Calculated properties

HSE gives Zr4WC4 [I4/m, tetragonal] a B_0 of 219 GPa.

SevenNet-l3i5 (machine-learned potential) gives Mg4RhZn [P4/mmm, tetragonal] a B_0 of 42 GPa.

r2SCAN+rVV10 gives ordered Hg0.5Zn0.5Se0.5S0.5 [R3m, rhombohedral] a B_0 of 64 GPa.

r²SCAN gives Cs2KFe(CN)6 [P21/c, monoclinic] a B_0 of 17 GPa.

r²SCAN predicts that CaNiCuGa [R3m, rhombohedral] has a B_0 of 70 GPa.

r²SCAN gives Zr4Co4Si7 [I4/mmm] a B_0 of 188 GPa.

r²SCAN gives Sc2HfZnN [P4/mmm, tetragonal] a B_0 of 131 GPa.

r²SCAN predicts that Co2AuAl3 [P4/mmm, tetragonal] has a B_0 of 165 GPa.

r²SCAN predicts that CoNiZnAl [P4mm] has a B_0 of 159 GPa.

r²SCAN predicts that Zr3Ni2RuGa3 [P-62m, hexagonal] has a B_0 of 158 GPa.

r2SCAN+rVV10 gives α-Tl2Te2O5 a B_0 of 24 GPa.

r2SCAN+rVV10 predicts that rock-salt ScN [Fm-3m, cubic] has a B_0 of 217 GPa. When it is measured, the bulk modulus is 221 GPa (powder, synchrotron XRD in a diamond anvil cell to 53.9 GPa).

r²SCAN predicts that Zr2CrCoIr2Al2 [P-4m2, tetragonal] has a B_0 of 171 GPa.

r²SCAN gives LaYCu2O4 [P-3m1, trigonal] a B_0 of 117 GPa.

r²SCAN predicts that Ca2MgIr2 [Immm, orthorhombic] has a B_0 of 81 GPa.

r2SCAN+rVV10 gives PbHg2S2I2 [P4/mbm, tetragonal] a B_0 of 33 GPa.